First-principles data

HSE06 hybrid DFT predicts that CsEuBr3 (cesium europium bromide) [Pnma] has a theoretical minimum direct band gap of 3.32 eV. In experiments on it, the optical gap is 2.9 eV (powder, diffuse reflectance). SevenNet-l3i5 (machine-learned potential) predicts that Ga3In3As2Sb4 [P3m1] has a bulk modulus K of 37 GPa. r²SCAN+rVV10 gives the francium rubidium bromide FrRb4Br5 [Immm] a convex hull distance ΔE_hull of 22 meV/atom, a density of 3.80 g/cc and a DFT+SOC formation energy of -1.962 eV atom⁻¹. r2SCAN meta-GGA predicts that φ-AgIn2 [I4/mcm] has an unscreened Drude plasma energy of 8.15 eV, a minimum unscreened ħω_p over polarizations of 7.97 eV, an energy of the lowest plasmon mode of 10.47 eV, a plasmonic quality factor −ε_1/ε_2 at 633 nm of 1.5, a solar absorptance α_s (opaque) of 16 % and a luminous transmittance T_lum for a 10 nm thin film of 18 %. r2SCAN meta-GGA gives RbK2(CO3)2 [R-3m] a ħω_p of 0.79 eV, a root mean square (RMS) electron velocity on the Fermi surface of 0.84 ×10⁵ m/s, a λ × ρ_0 of 71.7 ×10⁻¹⁶ Ω m², a minimum plasma energy ħω_p of 0.11 eV, a ħω_p (max) of 0.96 eV and a resistivity–mean free path product along the best axis of 48.4 ×10⁻¹⁶ Ω m². HSE06 hybrid DFT gives the (111) surface plane of Sr2FeNbO6 (strontium iron niobate) [Fm-3m] (terminated by a half-occupied layer of Fe, with SrO3 beneath, from the bulk band edges) a surface ionization potential (IP) of 5.18 eV. HSE06 hybrid DFT predicts that a neutral P vacancy defect (v_P) (7-fold site) in calcium magnesium copper phosphide Ca2Mg2CuP3 [P63/mmc] (48-atom host supercell) has a theoretical largest spacing between adjacent energy levels near the Fermi level of 0.826 eV, a theoretical electronic gap between occupied and empty levels of 0.126 eV, a total magnetic moment per cell of 1 Bohr magnetons and a largest single-site spin moment (m_max) of 0.033 Bohr magnetons. r²SCAN+rVV10 predicts that the barium lanthanum copper sulfide BaLaCuS3 [Pnma] has a √⟨u_a²⟩ of Cu at 298 K of 0.103 Å, a root-mean-square displacement of copper atoms along b at 298 K of 0.136 Å, an rms displacement of Cu along c at 298 K of 0.117 Å, a √⟨u_a²⟩ of S at 298 K of 0.092 Å, a root-mean-square displacement of sulfur atoms along b at 298 K of 0.088 Å and an rms displacement of S along c at 298 K of 0.098 Å. r²SCAN+SOC gives n-type carriers in BaMg3Sn2 intermetallic [C2/m] (remark: The undoped crystal's own electrons and holes change the coefficient by 10 μV/K or more up to 10²¹ per cm³ at 300 K, up to 10²¹ at 600 K and up to 10²¹ at 900 K, and the second set's often at heavier doping and lower temperature too. Those values, of which some even have their sign reversed, hang on the overlap, and on giving electrons and holes the same relaxation time. r2SCAN can close a real gap. HSE06 gives these bands no gap) a thermoelectric power at 900 K and a carrier density of 1e+18 cm⁻³ of 19 μV K⁻¹, a thermoelectric power at 900 K and a carrier density of 1e+19 cm⁻³ of 18 μV K⁻¹, a thermoelectric power at 900 K and a carrier density of 1e+20 cm⁻³ of 17 μV K⁻¹ and a thermoelectric power at 900 K and a carrier density of 1e+21 cm⁻³ of -5 μV K⁻¹. r2SCAN meta-GGA predicts that Ta2Nb2Pd intermetallic [I4/mmm] has an atomic volume of 17.4 Å³/atom. r2SCAN meta-GGA predicts that the palladium copper arsenide Pd4CuAs2 [P4/mmm] has a 450 nm reflectance of 47 %, a 550 nm reflectance of 49 %, a 633 nm reflectance of 55 % and a 650 nm reflectance of 56 %. PET-OMat-S (machine-learned potential) predicts that PbO (lead monoxide) [P63/mmc] (lattice parameters set to BaO values) has a minimum optical phonon frequency ω_min at the Γ point (imaginary modes negative) of -211.3 cm⁻¹. r²SCAN+rVV10 gives the rubidium manganese uranium selenide RbMnUSe3 [Cmcm] a Mn–Se nearest-neighbor distance of 2.48 Å, a U–Se nearest-neighbor distance of 2.91 Å and a Rb–Se nearest-neighbor distance of 3.43 Å. r²SCAN+SOC gives holes in Sr2CaBi2 [P-3m1] (remark: The undoped crystal's own electrons and holes change the coefficient by 10 μV/K or more up to 10¹⁸ per cm³ at 600 K and up to 10¹⁹ at 900 K, and the second set's often at heavier doping and lower temperature too. Those values hang on the gap, and on giving electrons and holes the same relaxation time. r2SCAN usually makes a gap too narrow. HSE06 gives these bands a gap of 0.32 eV) a thermoelectric power at 300 K and a carrier density of 1e+18 cm⁻³ of 381 μV K⁻¹, a thermoelectric power at 300 K and a carrier density of 1e+19 cm⁻³ of 201 μV K⁻¹, a thermoelectric power at 300 K and a carrier density of 1e+20 cm⁻³ of 75 μV K⁻¹ and a thermoelectric power at 300 K and a carrier density of 1e+21 cm⁻³ of 20 μV K⁻¹. r²SCAN+rVV10 gives the (100) surface of ReOF4 [C2/c] (ending in half a plane of F over F, 2 F, Re, OF, Re and OF, from the bulk band edges) a surface ionization potential (IP) of 7.43 eV. HSE06 hybrid DFT predicts that the barium indium zirconium sulfide Ba2InZrS5 [Cmc21] has a theoretical minimum direct band gap of 0.46 eV.